| compound | space group | measured | theory | remark | result |
|---|---|---|---|---|---|
| GdYI5Br | P1, No. 1 | - | r²SCAN+rVV10 | - | theoretical minimum direct energy gap 2.64 eV |
| CaNiO3 | R-3 | - | r²SCAN+U | - | theoretical minimum direct energy gap 1.80 eV |
| CsBF4 | I41/amd, No. 141 | - | hybrid DFT (HSE06) | - | theoretical minimum direct energy gap 10.40 eV |
| CsTaSe5 | Cmc21, No. 36 | - | hybrid DFT (HSE06) | - | theoretical minimum direct energy gap 1.51 eV |
| HgAsO3 | P-31m, No. 162 | - | hybrid DFT (HSE06) | - | theoretical minimum direct energy gap 2.92 eV |
| Tl2TiO2F2 | I4/mmm, No. 139 | - | hybrid DFT (HSE06) | - | theoretical minimum direct energy gap 3.40 eV; ρ 7.14 g/cc |
| ZnHfF6 | R-3, No. 148 | - | hybrid DFT (HSE06) | - | theoretical minimum direct energy gap 9.17 eV |
| Cs3SbSe4 | I-43m, No. 217 | - | r²SCAN+rVV10 | - | theoretical minimum direct energy gap 2.07 eV |
| TlInSe2 | P63/mmc, No. 194 | TlInSe2 (TlSe type, I4/mcm): smallest direct gap = 1.36 eV (single crystal, forbidden direct transition, extrapolated to zero pressure, optical absorption) | hybrid DFT (HSE06) | - | theoretical minimum direct energy gap 1.18 eV |
| ZnIr2S4 | Fd-3m | - | hybrid DFT (HSE06) | - | theoretical minimum direct energy gap 2.13 eV |
| K2RhInH6 | Fm-3m | - | hybrid DFT (HSE06) | - | theoretical minimum direct energy gap 0.92 eV |
| chalcopyrite ZnSnAs2 | - | band gap = 0.7 eV | hybrid DFT (HSE06) | - | theoretical minimum direct energy gap 0.70 eV |
| PbSb2O6-type CaSb2O6 | - | - | hybrid DFT (HSE06) | - | theoretical minimum direct energy gap 5.25 eV; ρ 5.23 g/cc; signed distance to the hull of all other phases (positive above) -98 meV atom⁻¹ |
| galena (PbS) | Fm-3m | smallest direct gap = 0.41 eV (rocksalt, 300 K), density = 7.5 g/cm³ (300 K) | HSEsol | - | theoretical minimum direct energy gap 0.60 eV; ρ 7.76 g/cc; signed distance to the hull of all other phases (positive above) -306 meV atom⁻¹ |
| MnFeF4 | P2/m | - | r²SCAN+U | - | theoretical minimum direct energy gap 2.60 eV |
| NbSiS2Br6 | P-1, No. 2 | - | hybrid DFT (HSE06) | - | theoretical minimum direct energy gap 2.60 eV |
| TlGaTe2 | I4/mcm, No. 140 | - | hybrid DFT (HSE06) | - | theoretical minimum direct energy gap 0.90 eV |
| BaMnS6 | R-3, No. 148 | - | DFT (r2SCAN) | - | theoretical minimum direct energy gap 0.73 eV |
| BaCu4Te3 | Cmcm, No. 63 | - | hybrid DFT (HSE06) | - | theoretical minimum direct energy gap 0.94 eV |
| NaCl-type BaS | - | smallest direct gap = 3.94 eV (NaCl type, single crystal, 2 K, direct gap at X point), density = 4.25 g/cm³ | HSEsol | - | theoretical minimum direct energy gap 3.08 eV; ρ 4.40 g/cc; signed distance to the hull of all other phases (positive above) -315 meV atom⁻¹ |
| BaMgAsH | P3m1, No. 156 | - | hybrid DFT (HSE06) | - | theoretical minimum direct energy gap 2.92 eV |
| Ag2PbGeS4 | Ama2, No. 40 | band gap = 1.82 eV (absorption onset) | hybrid DFT (HSE06) | - | theoretical minimum direct energy gap 2.58 eV; ρ 5.53 g/cc; signed distance to the hull of all other phases (positive above) -3 meV atom⁻¹ |
| orthorhombic SiS2 | Ibam, No. 72 | - | hybrid DFT (HSE06) | - | theoretical minimum direct energy gap 4.21 eV |
| LiTiIrO4 | Imma, No. 74 | - | hybrid DFT (HSE06) | - | theoretical minimum direct energy gap 1.97 eV |
| YTeCl | Pmmn, No. 59 | - | hybrid DFT (HSE06) | - | theoretical minimum direct energy gap 2.24 eV |
| Th2Ta3O11 | Cm | - | DFT (r2SCAN) | - | theoretical minimum direct energy gap 0.19 eV |
| TmAgTe2 | P-3m1, No. 164 | - | hybrid DFT (HSE06) | 4f levels left out | theoretical minimum direct energy gap 1.87 eV |
| KCuAl2Te4 | Ama2 | - | hybrid DFT (HSE06) | - | theoretical minimum direct energy gap 1.58 eV |
| OsC3O3I3 | P-1, No. 2 | - | r²SCAN+D3 | - | theoretical minimum direct energy gap 0.75 eV |
| BaSrCe2O6 | Pmn21, No. 31 | - | hybrid DFT (HSE06) | - | theoretical minimum direct energy gap 4.17 eV |
| YBiTe3 | R-3m, No. 166 | - | hybrid DFT (HSE06) | - | theoretical minimum direct energy gap 1.43 eV |
| Li3H2F | Cmc21, No. 36 | - | DFT (r2SCAN) | - | theoretical minimum direct energy gap 4.92 eV |